Volume: theory against experiment

C34H22S4 (C2/m). Measurements give 11.16 Å³/atom (150 K, diffraction). Calculations give 10.71 Å³/atom with r²SCAN+D3(BJ), 10.81 Å³/atom with r²SCAN+rVV10 and 10.91 Å³/atom with rVV10.

AlB2-type PuB2 (P6/mmm). In the lab it is 11.57 Å³/atom (diffraction). Calculations give 11.36 Å³/atom with GGA-PBE.

Tc2O7 (Pbca). In the lab it is 15.97 Å³/atom (diffraction). Calculations give 14.53 Å³/atom with r²SCAN+rVV10 and 15.85 Å³/atom with r²SCAN.

perovskite DyFeO3. In the lab it is 11.31 Å³/atom (293 K, diffraction). Calculations give 9.77 Å³/atom with LDA, 11.41 Å³/atom with GGA-PBE, 10.93 Å³/atom with GGA-PBEsol, 11.17 Å³/atom with r²SCAN and 11.18 Å³/atom with HSE.

LuPb2 (I4/mmm). Measurements give 30.03 Å³/atom (diffraction). Calculations give 27.15 Å³/atom with GGA-PBEsol, 27.19 Å³/atom with r²SCAN+rVV10+SOC, 26.93 Å³/atom with PET-OMAD-S (machine-learned potential), 28.86 Å³/atom with GGA-PBE and 27.94 Å³/atom with r²SCAN.

C34H42N6NiS4 (P-1). In the lab it is 10.96 Å³/atom (296 K, diffraction). Calculations give 10.05 Å³/atom with r²SCAN+D3(BJ), 9.725 Å³/atom with vdW-DF3-opt1, 9.836 Å³/atom with optB88-vdW+U, 9.966 Å³/atom with rev-vdW-DF2 and 9.584 Å³/atom with PET-OMAD-S+D3(BJ) (machine-learned potential).

double perovskite Ba2YNbO6. In the lab it is 14.99 Å³/atom (diffraction). Calculations give 15 Å³/atom with HSE, 15.7 Å³/atom with LAK, 14.52 Å³/atom with LDA, 15.14 Å³/atom with r²SCAN and 15.4 Å³/atom with GGA-PBE.

orthorhombic FeAlO3. Measurements give 9.85 Å³/atom (298 K, diffraction) and 9.82 Å³/atom (30 K, diffraction). Calculations give 9.89 Å³/atom with r²SCAN+U and 9.82 Å³/atom with r²SCAN.

PdMo(NH3)4O4 (I41/amd). Measurements give 9.84 Å³/atom (diffraction). Calculations give 9.59 Å³/atom with r²SCAN+rVV10.

α-HC(NH2)2SnI3 (Amm2). Experiment gives 21.13 Å³/atom (340 K, diffraction). Calculations give 20.48 Å³/atom with GGA-PBEsol, 19.46 Å³/atom with LDA, 21.46 Å³/atom with r²SCAN, 20.98 Å³/atom with PBE+D3 and 20.58 Å³/atom with r²SCAN+rVV10.

Ac2O3 (P-3m1). Measurements give 18.16 Å³/atom (diffraction). Calculations give 18.34 Å³/atom with r²SCAN, 18.58 Å³/atom with GGA-PBE, 18.19 Å³/atom with HSE, 17.77 Å³/atom with PBEsol+SOC and 17.81 Å³/atom with GGA-PBEsol.

K2SiF6 (Fm-3m). Measurements give 14.99 Å³/atom (diffraction) and 14.47 Å³/atom (diffraction). Calculations give 13.11 Å³/atom with LDA, 13.84 Å³/atom with r²SCAN+rVV10 and 14.09 Å³/atom with PET-MAD-S 1.6+D3(BJ) (machine-learned potential).

La6Ge3I5 (C2/m). In the lab it is 35.78 Å³/atom (diffraction). Calculations give 36.23 Å³/atom with r²SCAN+rVV10 and 37.48 Å³/atom with GGA-PBE.

LuP3O9 (Cc). Experiment gives 14.19 Å³/atom (293 K, diffraction). Calculations give 14.28 Å³/atom with r²SCAN.

C8H18Cl3FeN2O6 (C2). Measurements give 9.97 Å³/atom (293 K, diffraction). Calculations give 9.45 Å³/atom with r²SCAN+U+rVV10.

Mn6Ni16P7 (Fm-3m). Measurements give 11.57 Å³/atom (diffraction). Calculations give 11.36 Å³/atom with GGA-PBE and 11.21 Å³/atom with r²SCAN.